According to PBEsol, rutile PtO₂ has a lowest ω_opt(Γ) (< 0 if imaginary) of -209.9 cm⁻¹. At the r2SCAN level, Na2Se2 [P63/mmc] shows a calculated density of 3.35 g/cc, a ΔE vs. competing phases of -15 meV per atom and an energy of cohesion of 2.80 eV atom⁻¹. When it is measured, the density is 3.35 g/cm³ (Li2O2 type). According to DD-r2SCANH with spin-orbit coupling, chalcopyrite CdSiAs2 [I-42d] has a minimum direct energy gap less the fundamental gap with the dielectric-dependent hybrid DD-r²SCANH of 0.00 eV. According to r2SCAN+rVV10, TlVOF4 [P21/c] has a calculated bandgap energy of 2.44 eV. At the PBEsol level, rhombohedral ordered Ga₀.₅Al₀.₅N [R3m] shows a C33 of 412.5 GPa, a C44 of 95.03 GPa, a Poisson's ratio (Voigt–Reuss–Hill average) of 0.261, a Vickers hardness (empirical model) of 16.79 GPa, an isotropic aggregate VP of 8.523 km/s and an isotropic aggregate VS of 4.849 km/s. At the r2SCAN, of the electrons alone, at long wavelengths level, Ca3(PO4)2 [R-3m] shows a refr. index of 1.742 and a Δn of 0.021. As measured, it has a refractive index of 1.706 (at 589 nm, along c, immersion method). As measured, Ca3(PO4)2 (α, P21/c) has a size of the birefringence of 0.003. According to derived from a Pourbaix diagram (r2SCAN+U, with tabulated energies of ions and oxides), rhombohedral nickel tin oxide (NiSnO₃) [R-3] has a maximum aqueous decomposition free energy per nickel atom between 1.23 and 1.8 V at pH 0 of 1.35 eV. At the PBE+D3(BJ) level, trigonal ordered Mg₀.₅Cd₀.₅S [P3m1] (-1.5% strain applied along the [0001] axis) shows an atomic volume of 23.5 Å³ per atom. According to PBEsol, InAl2As3 [Imm2] has a lowest ω_opt(Γ) (< 0 if imaginary) of 64.94 cm⁻¹, a Tr(κL)/3 at 300 K of 20.26 W/(m·K) and an average κL at 300 K (isotopically pure) of 20.30 W/(m·K). According to r2SCAN+rVV10, rhombohedral manganese platinum rhodium selenide (MnPtRh₂Se₆) [R-3] has a magnetic moment of 0.00 μ_B/atom. According to LDA, cubic ordered NaI₀.₂₅Br₀.₇₅ [Pm-3m] has an isotropic aggregate VP of 3.409 km/s, an isotropic aggregate VS of 1.893 km/s and an elastic-constant Debye temperature TD of 212.0 K. According to r2SCAN+rVV10, monoclinic Hg₂BOF₃ [Cm] has an atomic volume of 15.2 Å³ per atom. At the HSE06@PBE level, cubic double perovskite TaBiBa₂O₆ shows a calculated bandgap energy of 3.87 eV. As measured, TaBiBa2O6 (R-3) has a band gap of 3.2 eV (film, 40 nm, optical absorption). According to PBEsol, orthorhombic HInO₂ [Pmn2₁] has an atomic volume of 9.9 Å³ per atom. In experiments on it, the volume is 9.80 Å³/atom (diffraction). According to r2SCAN, rhombohedral Cr₄NaO₂N₃ [R-3m] has a largest atomic magnetic moment of 2.38 μ_B, a magnetization of 0.00 T and a ferromagnetic stabilization energy relative to the lowest competing magnetic order of -191 meV per magnetic atom. According to r2SCAN, NiSi3P3 [Imm2] has a magnetic moment of 0.00 μ_B/atom.